First-principles data

We ran r2SCAN + spin-orbit coupling on holes in SrSi2B2O8 (space group Pnma) (remark: The holes are so heavy that they may hop rather than move in bands, which the calculation assumes) and found that its peak thermoelectric power factor per relaxation time at room temperature is 5.9 ×10¹⁰ W/(m K² s), its peak thermoelectric power factor per relaxation time at 600 K is 7.9 ×10¹⁰ W/(m K² s) and its peak thermoelectric power factor per relaxation time at 900 K is 8.6 ×10¹⁰ W/(m K² s).

When a (101)-oriented LaPS surface (space group Pnma, no. 62) (La-terminated, with LaS beneath, from the bulk band edges) is calculated with r2SCAN, the VBM depth below vacuum is 3.61 eV.

When As vacancy in Mg2AsN3 (space group Cmc21) (in equilibrium with the phases into which the crystal would decompose) is calculated with r2SCAN with HSE06 band edges (remark: further charges may be stable), the formation energy E_f of the defect with charge -3 for a Fermi level at the top of the valence band is 16.21 eV and the formation energy E_f of the defect with charge -4 for a Fermi level at the top of the valence band is 19.82 eV.

When Ag2HgSiSe2S2 (space group C2, no. 5) is calculated with r2SCANh, the calculated E_gap is 1.56 eV.

We ran r2SCAN+rVV10 on a-Zr0.42Al0.3Hf0.28O1.59N0.18 (remark: a learned potential made the glass) and found that its site-averaged Al Born charge is 3.01 e, its site-averaged Hf Born charge is 4.95 e, its site-averaged N Born charge is -2.98 e, its site-averaged O Born charge is -2.43 e and its site-averaged Zr Born charge is 4.99 e.

We ran PBEsol on In2GaAlN4 (space group Imm2) (+2% biaxial strain in the (001) plane, other dimensions held) (remark: doubtful: the gap is so narrow that the bands may be inverted) and found that its hole effective mass (harmonic mean over directions) is 0.739 mₑ.

When MgNb2Rh3Sb3 (space group Cc, no. 9) is calculated with r2SCAN, the energy above the convex hull is 0.0 meV/atom, the cohesive energy is 4.99 eV/atom, the volumetric mass density is 8.28 g/cm³ and the formation enthalpy with spin-orbit coupling is -0.705 eV/atom.

When interstitial H in chalcopyrite CuBSe2 is calculated with r2SCAN with HSE06 band edges, the ε(+1/-1) − Ev is 0.52 eV and the Ec − ε(+1/-1) is 1.87 eV.

We ran r2SCAN+rVV10 on C24H28F10N2O6 (space group P-1) and found that its energy above the convex hull is 365 meV/atom, its cohesive energy is 4.58 eV/atom and its volumetric mass density is 1.64 g/cm³.

When TiCrN (space group P4/nmm, no. 129) is calculated with SevenNet-l3i5 (machine-learned potential) (remark: without LO-TO splitting), the top zone-centre optical mode is 614 cm^-1.

We ran r2SCAN+rVV10 on tetragonal AgIn5Se8(001)/tetragonal BaCu2O2(001) and found that its work of separation W_sep is 0.90 J m-2, its shortest interfacial contact distance is 2.20 angstrom and its interfacial dipole shift is 0.92 eV.

We ran r2SCAN on Cu3GeS4 (space group I-42m, no. 121) and found that its density of states at the Fermi energy is 0.59 per eV per atom.

We ran the study of adsorption in HSE06+D4 (starting from r2SCAN's structures) on the (100) surface of Zr5O2 (space group C2/c) and found that its E_ads(H) from HSE06+D4 is -1.33 eV.

When a (11-20)-oriented YAuSi surface (space group P-6m2, no. 187) (6.4 Å film) is calculated with PBEsol, the density of states within about 0.2 eV of the Fermi energy is 0.655 states/eV per atom.

When hcp Au (space group P63/mmc) (+0.5% uniaxial strain along [11-20]) is calculated with r2SCAN (remark: doubtful: the k-mesh, or the interpolation on it, may be too coarse), the lattice constant c is 4.866 angstrom and the strain averaged over the two transverse directions is -0.177 %. Measurements on unstrained Au (P63/mmc) find a = 2.9, c = 4.88 Å (diffraction).

When CaSnO3 (space group R-3) (+1% biaxial strain in the (0001) plane) is calculated with PBEsol, the static dielectric constant is 11.3. In the lab, unstrained CaSnO3 (perovskite, Pnma) shows a static permittivity of 14 (ceramic, 293 K, at 1 MHz).